formula & space group & system & functional & remark & theoretical band gap [eV] & experimental value \\
\hline
Mo3Co2Cu3 & R32, no. 155 & - & optB88-vdW & - & 0.00 & - \\
Sr2BiBr & R-3m, no. 166 & - & DFT-HSE06 & - & 1.14 & - \\
NpOSe & P4/nmm, no. 129 & - & DFT-HSE06 & doubtful: the run may have ended in a false, metastable or unconverged electronic or spin state & 0.00 & - \\
Hf5Fe4Ru & P4/mmm, no. 123 & - & DFT-r2SCAN & - & 0.00 & - \\
Mg2GeO4 & Fd-3m & -2% biaxial strain in the (001) plane & DFT-HSE06 & - & 5.42 & Mg2GeO4 (spinel, Fd-3m): optical gap = 5.1 eV (film, spectroscopic ellipsometry) \\
In2TeS4 & I4/m & - & DFT-HSE06 & - & 2.39 & - \\
Mg0.375Zn0.625SiP2 & I-42d, no. 122 & disordered solid solution & DFT-HSE06 & - & 2.01 & - \\
Rb3TlO3 & P21/c, no. 14 & - & DFT-HSE06 & - & 2.84 & - \\
fluorite-type platinum dialuminide & - & under uniaxial strain of -3.6% in the [001] direction & LAK & - & 0.00 & unstrained PtAl2 (Fm-3m): band gap = 0 eV (a metal, no gap) \\
EuIr4In2Ge4 & I-42m, no. 121 & - & DFT-r2SCAN & - & 0.09 & band gap = 0.26 eV (optical) \\
BaLa2HfO6 & R3 & - & DFT-HSE06 & - & 5.45 & - \\
AgAsO3 & C2/m, no. 12 & - & evGW0@r2SCAN & - & 2.20 & - \\
LaNiSb2 & P4/nmm & - & DFT-r2SCAN & - & 0.00 & - \\
cadmium metaarsenate & P-31m, no. 162 & - & DD-r2SCANH with spin-orbit coupling & - & 5.41 & - \\
Ca5Co2Sc2O12 & C2, no. 5 & - & DFT-HSE06 & - & 3.12 & - \\
Cs2TeO3 & P321 & - & DFT-HSE06 & - & 4.69 & - \\